First-principles data

B1 scandium monosulfide was studied in r2SCAN with the coupling to phonons, where its r2SCAN Sommerfeld coefficient equals 4.56 mJ/(mol K²). In experiments on it, the Sommerfeld coefficient is 5.16 mJ/(mol K²) (below 9 K, from the specific heat, on a polycrystal).